When BaSnO3 (Pm-3m) is measured, the density is 7.24 g/cm³. Within r2SCAN meta-GGA, cubic BaSnO3 [Pm-3m] is found to have a ρ of 7.16 g cm⁻³, a signed distance to the hull of all other phases (positive above) of -36 meV per atom and a cohesive energy of 5.23 eV per atom.
RuOs3Si4 [Im-3m, #229] was studied in PET-OMAD-S (machine-learned potential), where its cell volume per atom equals 13 Å^3/atom.
In experiments on Bi2Te3 (R-3m), the surface ionisation energy is 5.3 eV (photoemission threshold). Within r²SCAN+rVV10, an ultrathin sheet of Bi2Te3 (bismuth telluride) [R-3m, #166] (1 layer) is found to have a valence band maximum below the vacuum level of 5.6 eV.
Within r2SCAN meta-GGA, UAu2Bi6 [P-3m1, #164] is found to have a ρ of 10.78 g cm⁻³, a signed distance to the hull of all other phases (positive above) of 44 meV per atom, a cohesive energy of 3.01 eV per atom and a DOS(EF) of 0.46 per eV per atom.
In experiments on Ca3WO6 (P21/c), the band gap is 3.6 eV (powder, diffuse reflectance). Within r²SCAN+U, Ca3WO6 (tricalcium tungstate) [P-31c, #163] is found to have a calculated band-gap energy of 3.9 eV.
Within DFT-LDA, HfAl3 (hafnium trialuminide) [I4/mmm, #139] (on the lattice of TiAl3) is found to have a mean density of states in a window of roughly ±0.2 eV centred on EF of 0.301 states/eV per atom and a Fermi velocity averaged over the Fermi surface of 6.475 10⁵ m/s.
A sheet of ZrNBr [Pmmn] (1 layer) was studied in PBE+D3(BJ), where its cleaving energy equals 0.2 J/m^2.
Within rev-vdW-DF2, ordered GaTe0.5Se0.5 [R3m, #160] is found to have a ρ of 5.13 g cm⁻³ and a signed distance to the hull of all other phases (positive above) of 29 meV per atom.